{"compound": "monoclinic SbNO", "space_group": "Cc", "system": "+1% biaxial strain in the (001) plane", "method": "rev-vdW-DF2", "average volume per atom [Å^3/atom]": 20}
{"compound": "tetragonal Y14ScZr", "space_group": "P4/mmm", "method": "r2SCAN", "average volume per atom [Å^3/atom]": 32}
{"compound": "Mn3Nb(PO4)6", "space_group": "R3", "method": "r2SCAN", "average volume per atom [Å^3/atom]": 12}
{"compound": "orthorhombic Cs2KNaOAt2", "space_group": "Immm", "method": "HSE12s+SOC", "average volume per atom [Å^3/atom]": 40}
{"compound": "orthorhombic ScRhB", "space_group": "Pbam", "method": "r2SCAN", "average volume per atom [Å^3/atom]": 13}
{"compound": "InTe", "space_group": "Pm-3m", "method": "r2SCAN+rVV10", "average volume per atom [Å^3/atom]": 28, "experimental value": "InTe (Fm-3m): volume 29.22 Å³/atom (diffraction)"}
{"compound": "tetragonal La4ZnCdAs8", "space_group": "I-42m", "system": "+0.5% uniaxial strain along [100]", "method": "PBEsol", "average volume per atom [Å^3/atom]": 24}
{"compound": "tetragonal BaMgZnGa2", "space_group": "I-4m2", "system": "+2% uniaxial strain along [110]", "method": "r2SCAN", "average volume per atom [Å^3/atom]": 24}
{"compound": "orthorhombic B5N4P", "space_group": "Imm2", "method": "PET-OMat-S (machine-learned potential)", "average volume per atom [Å^3/atom]": 7}
{"compound": "rhombohedral AgSeCN", "space_group": "R3m", "method": "r2SCAN", "average volume per atom [Å^3/atom]": 26}
{"compound": "hexagonal ScZrN", "space_group": "P-6m2", "system": "-1.5% biaxial strain in the (11-20) plane", "method": "r2SCAN", "average volume per atom [Å^3/atom]": 16}
{"compound": "monoclinic KYAs2O7", "space_group": "C2", "method": "r2SCAN", "average volume per atom [Å^3/atom]": 15}
{"compound": "orthorhombic CdPtGe", "space_group": "Pnma", "method": "PET-OMAD-S (machine-learned potential)", "remark": "doubtful: it relaxed to a cell whose proportions differ from the given one's by over 8%", "average volume per atom [Å^3/atom]": 17}
{"compound": "orthorhombic Mo8Co5Ir3", "space_group": "Fmm2", "method": "PBEsol", "average volume per atom [Å^3/atom]": 13}
{"compound": "orthorhombic CsYZnSe3", "space_group": "Cmcm", "method": "r2SCAN+rVV10", "average volume per atom [Å^3/atom]": 30, "experimental value": "volume 29.82 Å³/atom (153 K, diffraction)"}
{"compound": "monoclinic Rb2HoYSe4", "space_group": "P2/m", "method": "r2SCAN+rVV10", "average volume per atom [Å^3/atom]": 30}
{"compound": "rhombohedral NaSnTe2", "space_group": "R-3m", "method": "r2SCAN+rVV10", "average volume per atom [Å^3/atom]": 30}
{"compound": "orthorhombic Am(SO4)2·4H2O", "space_group": "Fddd", "method": "r2SCAN+rVV10", "average volume per atom [Å^3/atom]": 10}
{"compound": "Sc2Ir5BeB2", "space_group": "P4/mbm", "method": "r2SCAN", "average volume per atom [Å^3/atom]": 13}
{"compound": "Ba3P2O2S6", "space_group": "P-3m1", "method": "r2SCAN", "average volume per atom [Å^3/atom]": 25}
{"compound": "cubic Sr", "space_group": "Im-3m", "system": "+1.5% biaxial strain in the (111) plane", "method": "optB88-vdW", "average volume per atom [Å^3/atom]": 53, "experimental value": "unstrained Sr (Fm-3m): volume 56.32 Å³/atom (diffraction)"}
{"compound": "Cs2LiNF6", "space_group": "Fm-3m", "system": "at 3 GPa", "method": "WC", "average volume per atom [Å^3/atom]": 14}
{"compound": "ZrNiPd2", "space_group": "P63/mmc", "method": "r2SCAN", "average volume per atom [Å^3/atom]": 15}
{"compound": "tetragonal Ta2NbIn", "space_group": "P4/mmm", "method": "r2SCAN", "average volume per atom [Å^3/atom]": 19}
{"compound": "monoclinic Cd4Hg2S3Te3", "space_group": "Cm", "method": "Stillinger-Weber (force field)", "average volume per atom [Å^3/atom]": 29}
{"compound": "tetragonal ZnMnP", "space_group": "P4/nmm", "method": "HSE06", "remark": "doubtful: it relaxed to a cell whose proportions differ from the given one's by over 8%", "average volume per atom [Å^3/atom]": 16}
{"compound": "monoclinic GdBi17Sb6Se36", "space_group": "Pm", "method": "r2SCAN+rVV10", "average volume per atom [Å^3/atom]": 29}
{"compound": "BaRh2P2", "space_group": "C2/c", "method": "r2SCAN", "average volume per atom [Å^3/atom]": 20}
{"compound": "orthorhombic HfV2O6", "space_group": "Pbcn", "method": "r2SCAN+U", "average volume per atom [Å^3/atom]": 10}
{"compound": "AlRuO3", "space_group": "C2/c", "method": "r2SCAN", "average volume per atom [Å^3/atom]": 10}
{"compound": "Ba3LaBi3", "space_group": "R3c", "method": "HSE06", "average volume per atom [Å^3/atom]": 41}
{"compound": "cubic La3TiO6", "space_group": "F-43m", "method": "r2SCAN+U", "average volume per atom [Å^3/atom]": 20}